According to DFT (r2SCAN), monoclinic Sc6GeTe3Se2 (space group C2/m) has a wavelength (dip in reflectance) of 430 nm and a reflectance (dip in reflectance) of 29 %.
At the r2SCAN+rVV10 with HSE06 band edges level, Cs(Cd) in orthorhombic Cs2CdSn3Se8 (space group P212121) shows a transition level above valence band (+1/0) of 0.84 eV, a transition level below conduction band (+1/0) of 1.17 eV, a transition level above valence band (0/-1) of 1.03 eV and a transition level below conduction band (0/-1) of 0.99 eV.
At the DFT (r2SCAN) level, tetragonal NaBiW2O8 (space group I-4) shows a calculated band gap of 3.44 eV. Experiment gives NaBiW2O8 (alloy, I41/a) a band gap of 3.47 eV (optical absorption).
According to DFT (r2SCAN), a monoclinic CaTbFeCoSi4(100) slab (space group P21/m) has a surface energy of 1.19 J/m².
According to DFT (r2SCAN), WSi2(110)/Si(001) contact with As dopant atoms on interfacial Si sites (1.12 × 10¹⁴ atoms per square centimeter) (remark: a nearly equal site gives another shift; an idealized interface; this method failed its lab check) has an energy relative to the main interface site (in place of Si, in the interior of Si) of 0.76 eV, an energy relative to the main interface site (in place of Si, in the seventh atomic layer of Si) of 0.61 eV, an energy relative to the main interface site (in place of Si, in the third atomic layer of Si) of 0.06 eV, an energy relative to the main interface site (in place of Si, in the second atomic layer of Si) of 0.00 eV, an energy relative to the main interface site (in place of Si, in the first atomic layer of Si) of 0.00 eV and an energy relative to the main interface site (in place of Si, in the interior of WSi2) of 1.45 eV.
According to DFT (r2SCAN), LaPtAuSi2 (space group P4/nmm) has a nearest neighbours (Pt–Si) of 2.43 Å, a nearest neighbours (Au–Si) of 2.61 Å and a nearest neighbours (La–Si) of 3.26 Å.
According to r2SCAN+rVV10 shifted to the HSE06 gap, KRe2O4F7 (space group P2/c) has a refractive index at 589 nm (along b) of 1.79, a refractive index at 589 nm (at 4° from c) of 1.82 and a refractive index at 589 nm (nearly perpendicular to the bc plane) of 1.90.
According to DFT (r2SCAN), rhombohedral BaGa2Sb2O7 (space group R32) has a field gradient Vzz (Ba) of -4.02 ×10²¹ V/m², a field gradient's asymmetry (Ba) of 0.00, a quadrupole coupling size (Ba) of 23.0 MHz, a highest NQR line (Ba) of 11.5 MHz, a field gradient Vzz (Ga) of -1.21 ×10²¹ V/m² and a field gradient's asymmetry (Ga) of 0.00.
According to r2SCAN+rVV10, triclinic CoNb2S6 (space group P-1) (at 300 kelvin) has a frequency below which heat is carried in 100 nm grains (50%) of 86 cm-1 and a frequency below which heat is carried in 100 nm grains (90%) of 205 cm-1.
According to r2SCAN with spin–orbit coupling, valence-band holes in monoclinic PbSe3 (space group P21/m) (remark: The undoped crystal's own electrons and holes change the coefficient by 10 μV/K or more up to 10¹⁸ per cm³ at 300 K, up to 10¹⁹ at 600 K and up to 10²⁰ at 900 K, and the second set's often at heavier doping and lower temperature too. Those values hang on the gap, and on giving electrons and holes the same relaxation time. r2SCAN usually makes a gap too narrow. HSE06 gives these bands a gap of 0.39 eV) has a Seebeck coefficient at 600 K (doping 1e+18 per cm³) of 121 μV/K, a Seebeck coefficient at 600 K (doping 1e+19 per cm³) of 285 μV/K, a Seebeck coefficient at 600 K (doping 1e+20 per cm³) of 236 μV/K and a Seebeck coefficient at 600 K (doping 1e+21 per cm³) of 78 μV/K.
According to DFT (r2SCAN), Pt5Ga (space group C2/m) has a states at Fermi level with spin-orbit coupling of 0.87 per eV per atom.
According to r2SCAN with HSE06 band edges, Al on Ga's site in GaAlO3 (space group Pna21) (site 4a at 0.18 0.84 0.19, in the growth that favours it most) (remark: Its formation energy is below zero at every Fermi level, so either the crystal takes up this defect in bulk, or a competing phase that would limit it isn't listed) has a formation energy with Fermi level in mid gap of -0.16 eV.